Computed values

r2SCAN meta-GGA gives tetragonal Zr2CaH7 (space group I4mm) an average volume per atom of 9.1 Å³ per atom.

r2SCAN meta-GGA gives AgScGeS3 (space group Cmcm) a hole effective mass along [010] of 0.29 m_0, a mh* (∥ a) of 0.85 m_0 and a hole effective mass along c of 1.9 m_0.

r2SCAN meta-GGA gives monoclinic NbP2O7 (space group P2_1) a cV(298 K) of 0.589 J/g·K.

r2SCAN+rVV10 gives monoclinic Sn3Pb5Br16 (space group Cm) a formation energy of -0.92 eV/atom.

r2SCAN meta-GGA predicts that a neutral vacant zirconium site (VZr) in tetragonal ZrHf2Mg2 (space group I4/mmm) (25-atom supercell, referenced to the pure elements) has a defect formation enthalpy ΔHf of 3.05 eV.

r2SCAN meta-GGA gives tetragonal Zn2Rh5Y2Sb (space group P4/mbm) a theoretical band gap in the presence of spin-orbit coupling of 0.00 eV.

r2SCAN+rVV10 gives trigonal ErPbCsBr6 (space group P312) a density of states effective mass for electrons of 2.1 m_0, a conduction-band effective DOS at room temperature of 7.8e+19 cm⁻³, an energy difference between the first and second conduction bands of 0.13 eV, a hole effective mass mp* of 6.0 m_0, a density-of-states mass md* for holes of 6.0 m_0 and a hole effective density of states (Nv) at room temperature of 3.7e+20 cm⁻³.

DFT (PBEsol) predicts that triclinic GaAl2SbAs2 (space group P1) has an average volume per atom of 24.7 Å³ per atom.

r2SCAN meta-GGA gives triclinic Ti7AlLa4Ba4O21N3 (space group P1) a formation energy of -3.28 eV/atom.

r2SCAN meta-GGA gives monoclinic AlNbO4 (space group C2/m) an Al rms displacement from equilibrium along a, ⟨u_a²⟩^(1/2), at 298 K of 0.062 angstrom, a u_rms(Al) along b at 298 K of 0.064 angstrom, an rms thermal displacement of Al atoms parallel to c at 298 K of 0.059 angstrom, a Nb rms displacement from equilibrium along a, ⟨u_a²⟩^(1/2), at 298 K of 0.055 angstrom, a u_rms(Nb) along b at 298 K of 0.052 angstrom and an rms thermal displacement of Nb atoms parallel to c at 298 K of 0.053 angstrom.

r2SCAN+rVV10 gives the Si2N2O(100)/WS2(0001) interface a smallest cross-interface atomic separation of 2.78 angstrom.

r2SCAN meta-GGA gives monoclinic Co3Er2Si5 (space group C2/c) a mean atoms-in-molecules (AIM) basin volume for Er of 14.2 Å3, a mean atoms-in-molecules (AIM) basin volume for Co of 13.9 Å3 and a mean atoms-in-molecules (AIM) basin volume for Si of 14.7 Å3.

r2SCAN+rVV10 gives rhombohedral LuOCl (space group R-3m) an electric field gradient Vzz at Lu of 4.59 ×10²¹ V/m², a (Vxx − Vyy)/Vzz at the Lu site of 0.00, a Lu NQCC (absolute value) of 387 MHz, a highest-frequency Lu NQR line of 83.0 MHz, an electric field gradient Vzz at O of -1.63 ×10²¹ V/m² and a (Vxx − Vyy)/Vzz at the O site of 0.00.

HSE06 hybrid DFT predicts that orthorhombic CaSbF5 (space group Pbcm) has a theoretical bandgap of 6.15 eV.

r2SCAN+rVV10 gives BaTm2S4 (space group Pnma) (at 300 K) a κph of 4.0 W/(m·K), a kL (no isotope scattering) of 4.0 W/(m·K), a κ_lat (grain size 100 nm) of 2.5 W/(m·K), a lattice thermal diffusivity of 2.6 mm²/s, a volumetric specific heat at constant volume of 1.57 MJ/(m³ K) and a heat-capacity-weighted relative anharmonic linewidth (% of phonon frequency) of 1.6.

r2SCAN meta-GGA gives orthorhombic Co2Mg3P2 (space group Cmcm) a L* value of 72, a color coordinate a* of 3, a colour coordinate b* of 8 and a C* value in CIELAB color space of 8.

r2SCAN with HSE06 band edges predicts that an arsenic-on-sulfur antisite defect (AsS) in orthorhombic Al5As3S3 (space group Pmm2) (Wyckoff position 2h (0.5, 0.34, 0.27)) has an ε(0/1-) − Ev of 0.85 eV and an Ec − ε(0/1-) of 1.45 eV.

a learned potential, at 300 K with vibrations, on a structure that the potential relaxed and DFT didn't predicts that monoclinic Mo2SbS2 (space group P2_1/m) has a vibrationally corrected equilibrium volume at room temperature (machine learning interatomic potential) of 18.65 Å³ per atom. Measurements on it find a volume of 18.68 Å³/atom (diffraction).

DFT (PBEsol) predicts that the (11-20) surface of LiBaP (space group P63/mmc) (4.5 Å film) has a theoretical minimum direct band gap of 0.292 eV.

r2SCAN meta-GGA gives tetragonal AlMoIr2 (space group P4/mmm) a partial DOS of Ir 5d states at EF per eV and Ir atom of 0.18, a partial DOS of Mo 4d states at EF per eV and Mo atom of 0.43 and a partial DOS of Al 3p states at EF per eV and Al atom of 0.067.

HSE06+SOC predicts that ZrPdSi (space group Pnma) has a σaa/τ at zero doping and T = 300 K of 20 ×10¹⁸ per Ω m s, a σaa/τ at zero doping and T = 600 K of 23 ×10¹⁸ per Ω m s, a σaa/τ at zero doping and T = 900 K of 26 ×10¹⁸ per Ω m s, a relaxation-time-normalized electrical conductivity of the undoped crystal parallel to the b axis at room temperature of 35 ×10¹⁸ per Ω m s, a relaxation-time-normalized electrical conductivity of the undoped crystal parallel to the b axis at 600 K of 39 ×10¹⁸ per Ω m s and a relaxation-time-normalized electrical conductivity of the undoped crystal parallel to the b axis at 900 K of 46 ×10¹⁸ per Ω m s.

DD-RSH-CAM gives interstitial vanadium in tetragonal VYO4 (space group I4_1/amd) (remark: further charges may be stable) an Ec − ε(4+/3+) of 5.08 eV and an Ec − ε(3+/1+) of 3.53 eV.

PET-OMat-S (machine-learned potential) predicts that orthorhombic Mn5Ge (space group Cmmm) has an average volume per atom of 11.7 Å³ per atom.

HSE06 hybrid DFT gives SrRh2O4 (space group P2/c) a theoretical bandgap of 3.27 eV.